Q: What does r2SCAN give for Mg7Pd (space group R-3m)?
A: The imaginary dielectric function ε2 (interband only) at 0.5 eV is 52, the imaginary dielectric function ε2 (interband only) at 0.75 eV is 29, the imaginary dielectric function ε2 (interband only) at 1 eV is 44, the imaginary dielectric function ε2 (interband only) at 1.25 eV is 62, the imaginary dielectric function ε2 (interband only) at 1.5 eV is 45 and the imaginary dielectric function ε2 (interband only) at 2 eV is 17.

Q: What does r2SCAN give for Mo3Te4 (space group #148)?
A: The spectral reflectance R(λ) at 450 nm is 42 %, the spectral reflectance R(λ) at 550 nm is 38 %, the spectral reflectance R(λ) at 633 nm is 40 % and the spectral reflectance R(λ) at 650 nm is 41 %.

Q: What does r2SCAN give for monoclinic gallium oxide?
A: The formation energy from the elements is -2.1 eV per atom.
In experiments on Ga2O3 (C2/m), the formation enthalpy is -1089 kJ/mol (298 K, Kubaschewski thermochemical tables).

Q: What does r²SCAN+U give for ZnNiSnO(PO4)2 (space group #62)?
A: The distance between the nearest phosphorus and oxygen atoms is 1.52 Å, the distance between the nearest tin and oxygen atoms is 1.98 Å, the distance between the nearest zinc and oxygen atoms is 2.03 Å and the distance between the nearest nickel and oxygen atoms is 2.04 Å.

Task: estimate the r2SCAN result for ε-Fe2N (space group P-31m).
Answer: G 89 GPa and Young's modulus 227 GPa

Q: What does r2SCAN give for Ac5Pt2O12 (space group C2/m)?
A: The G is 49 GPa and the Young's modulus is 130 GPa.

Task: estimate the r²SCAN+rVV10 result for rhombohedral MoS2(0001)/cubic TlBr(110).
Answer: work of separation W_sep 0.33 J/m2, minimum atom–atom distance between film and substrate 3.55 Å and interfacial dipole shift -0.13 eV

Q: What does r2SCAN give for Ba2Pt4Ga3Sn (space group P-4m2)?
A: The G is 20.5 GPa, the Young's modulus is 57.2 GPa, the lateral contraction ratio ν is 0.40, the crystal density is 10.5 g/cm³ and the bulk modulus of elasticity is 93.0 GPa.

Task: estimate the r2SCAN result for YCu3Zn2 (space group #65).
Answer: 44 component of the elastic stiffness tensor in Voigt notation 56.5 GPa, 55 component of the elastic stiffness tensor in Voigt notation 45.8 GPa and 66 component of the elastic stiffness tensor in Voigt notation 46.4 GPa

Task: estimate the rev-vdW-DF2 result for Lu substituting for Ag in L12 Pt3Ag (space group Pm-3m) (1 in 8) (remark: doubtful: it includes the strain energy of another functional's geometry).
Answer: substitutional energy -4.3 eV

Task: estimate the r²SCAN with HSE06 band edges result for Se on the Zn site in Zn3BeSe4 (space group #215) (in the growth that favours it most) (remark: further charges may be stable).
Answer: formation energy (EF = Eg/2) 1.88 eV

Q: What does r2SCAN give for Ti2Mo4Si5 (space group #72)?
A: The DOS at EF is 0.56 per eV per atom.

Task: estimate the r2SCAN result for thorium tellurite (space group #14).
Answer: E(VB) − E(VB−1) 0.00 eV

Q: What does PBEsol give for cadmium metavanadate (space group #162) (remark: doubtful)?
A: The CBM effective mass is 5.01 mₑ.

Task: estimate the HSE06 + spin-orbit coupling result for holes in Cs2NaAl3F12 (space group R-3m) (remark: The holes are so heavy that they may hop rather than move in bands, which the calculation assumes).
Answer: thermopower at 900 K for a doping level of 1e+18 cm⁻³ 920 uV/K, thermopower at 900 K for a doping level of 1e+19 cm⁻³ 721 uV/K, thermopower at 900 K for a doping level of 1e+20 cm⁻³ 523 uV/K and thermopower at 900 K for a doping level of 1e+21 cm⁻³ 325 uV/K

Q: What does r²SCAN, averaged at 300 K, over all directions give for apatite-type Sr5(AsO4)3F?
A: The direction-averaged hole mass is 13.66 mₑ.

Q: What does r2SCAN give for TbRu3B2 (space group P6/mmm)?
A: The mean atomic volume is 13 A^3/atom.
In experiments on it, the volume is 13.12 Å³/atom (diffraction).

Q: What does r2SCAN give for TaRhPtZn (space group #119)?
A: The G is 86.0 GPa, the Young's modulus is 231 GPa, the lateral contraction ratio ν is 0.34, the crystal density is 15.2 g/cm³, the bulk modulus of elasticity is 241 GPa and the elastic anisotropy (universal index) is 1.7.

Q: What does HSE06 give for RbSb3Se5 (space group #62)?
A: The theoretical bandgap energy is 1.2 eV.

Q: What does r²SCAN+rVV10 with HSE06 band edges give for Fm-3m CaS(100) on P21/c La2Si2O7(001)?
A: The valence-band offset (CaS minus La2Si2O7) is 2.04 eV and the conduction-band offset (CaS minus La2Si2O7) is -1.52 eV.

Task: estimate the r2SCAN result for Ca4LaSe5 (space group I4/mmm).
Answer: cell parameter a 4.225 Å, cell length c 29.91 Å, crystal density 4.318 g/cm³, mean nearest-neighbor separation 2.960 Å and minimum atomic pair distance r_min 2.950 Å

Q: What does r2SCAN give for the (001) TaNb2Mo2 surface (space group #139) (remark: on (001), nearest to Nb)?
A: The dissociation barrier of adsorbed H2O (r2SCAN) is 0.20 eV and the energy of the H2O dissociation transition state with the r2SCAN functional is -0.533 eV.

Q: What does HSE06 give for HfTiSi (space group #129)?
A: The formation energy from the elements is -0.8 eV per atom.

Q: What does r2SCAN give for Li2CdGeS4 (space group Pmn21)?
A: The largest component of the Pockels tensor is 1.97 pm/V, the max. electro-optic FOM (n³r) is 19.5 pm/V and the highest n³r normalized by the relative permittivity in the field direction is 2.54 pm/V.